DFT results

According to DFT (r2SCAN), Mg14SiSb (P-6m2) (remark: metallic, and in good metals electrons carry most of the heat) has a Pugh ratio (K/G) of 2.27, a longitudinal sound velocity vL of 5.49 km/s, a transverse sound velocity of 2.89 km/s, an average speed of sound of 3.24 km/s, a Debye temperature of 345 K and a κ_min of 0.80 W m-1 K-1.
At the PET-OMat-S (machine-learned potential) level, BeMg3S2Te2 (R3m) shows an elastic modulus C44 of 13.57 GPa, a Hill-averaged Poisson ratio of 0.322, a longitudinal wave velocity of the polycrystalline aggregate of 4.697 km/s, a transverse acoustic velocity vT in polycrystalline form of 2.407 km/s and a Debye temperature (elastic) of 272.1 K.
According to r2SCAN+rVV10, Rb2TiSe3 (Cmcm) has an abs(CQ) for Ti of 7.71 MHz and a highest Ti NQR frequency of 1.61 MHz.
According to r2SCAN+rVV10, Ba3Sb4Se9 (P2_1/c) has a closest Sb–Se contact distance of 2.58 Å and a closest Ba–Se contact distance of 3.25 Å.
According to GFN1-xTB (tight binding), InAl5P2As4 (P3m1) (under an applied pressure of 1 GPa) has a volume per atom of 22 A^3/atom.
According to r2SCAN+rVV10, NiMn2Se5 (Cmcm) has a nickel 3d density of states at the Fermi energy per eV per nickel atom of 0.60, a manganese 3d density of states at the Fermi energy per eV per manganese atom of 0.15 and a selenium 4p density of states at the Fermi energy per eV per selenium atom of 0.29.
At the DFT-PBEsol level, Li3VO4 (C2/m) shows a formation energy per atom of -2.3 eV atom⁻¹.
At the DFT (r2SCAN) level, Sc7ZrO4 (R3m) shows a volume per atom of 16 A^3/atom.
At the PBE0 level, CaB6 (Pm-3m) shows a bulk modulus K of 156 GPa. In the lab, it shows a bulk modulus of 170 GPa (powder, synchrotron XRD in a diamond anvil cell at room temperature).
At the mBJ level, Cs2TlVSe4 (I-42m) (remark: doubtful) shows an average electron effective mass of 1.99 m_0.
At the DFT (r2SCAN) level, TaGeSb (P4/nmm) shows a volume per atom of 19 A^3/atom.
At the DFT (r2SCAN) level, a substitutionally disordered alloy of Al0.5Tb0.5B2 (P6/mmm) (remark: The cell didn't keep the structure that is given, since its atoms moved up to 1.0 Å from their sites, so its values are those of a distorted form) shows a volume per atom of 11 A^3/atom.